Simulation summary

With HSE06, we obtain for HgTe [Pnma] a calculated smallest direct band-gap energy Eg,dir of 0.99 eV, a calculated energy gap including spin-orbit interaction of 0.64 eV and a calculated smallest direct gap including spin–orbit coupling (SOC) of 0.84 eV. Measurements on HgTe (F-43m) find a band gap of 0 eV (a semimetal, at an unstated temperature). Measurements on HgTe (phase not stated) find a band gap of 0.0 eV (zero-gap material). With r²SCAN+U, we obtain for AgBiCuO4 [Imma] a silver electric field gradient (Vzz) of 5.13 ×10²¹ V/m², an Ag quadrupolar asymmetry parameter ηQ of 0.11, a bismuth electric field gradient (Vzz) of -20.6 ×10²¹ V/m², a Bi quadrupolar asymmetry parameter ηQ of 0.93, a magnitude of the Bi quadrupole coupling constant of 210 MHz and a highest NQR transition frequency for Bi of 32.4 MHz. Calculations on Nb3O20V5 [P1] with r²SCAN+U yield an ε(0) of 27.6. Calculations on Y2BiInO7 [C2221] with r2SCAN yield a ΔEf of -2.42 eV per atom. With r2SCAN, we obtain for TaVIr10 [C2/m] a ΔEf of -0.39 eV per atom. With r²SCAN+U, we obtain for Ba2MgMo4(P2O7)4 [P1] a minimum phosphorus–oxygen bond distance d_min of 1.48 Å, a minimum magnesium–oxygen bond distance d_min of 1.97 Å, a minimum molybdenum–oxygen bond distance d_min of 2.05 Å and a minimum barium–oxygen bond distance d_min of 2.67 Å. With HSE06, we obtain for the CoSi2/Si interface with CoSi2(110) ∥ Si(110) (remark: an idealized interface; the same calculation in r2SCAN failed its lab check) a Schottky barrier height for electrons of 0.45 eV and a φB,p of 0.70 eV. With r2SCAN, we obtain for C12H16Cl2AuN4O2 [P-1] (+1.6% biaxial strain in the (001) plane, other dimensions held) (remark: doubtful: the average over energy may be far from the value at the Fermi level itself, and can even change the other way) a density of states N(E) averaged over approximately EF ± 0.4 eV of 0.074 states/eV per atom. With r²SCAN with HSE06 band edges, we obtain for a vacant aluminum site (Va_Al) in calcium titanate-type Al2MgO4 a ZPL energy for electron capture by the -2 charge state of 4.18 eV, a relaxation energy for electron capture in charge state -2 of 1.37 eV, an average vibrational quantum for electron capture by a centre of charge -2 of 76 meV, a lower bound on the Huang–Rhys factor S for electron capture in charge state -2 of 18.0, a classical electron capture barrier for charge state -2 of 1.44 eV and a luminescence band maximum for radiative capture of an electron by the defect with charge -2 of 2.81 eV. With r²SCAN+SOC, we obtain for Cd3Pt [I4/mmm] an atomic volume of 18.4 Å³/atom. With r2SCAN, we obtain for CuWO4 [P-1] a bulk modulus B0 of 84 GPa. In experiments on CuWO4 (P-1), the bulk modulus is 139 GPa. With r2SCAN, we obtain for the (10-11) surface of SnMo6Se8 [R-3] (ending in Se over MoSe) a work function Φ of 5.29 eV.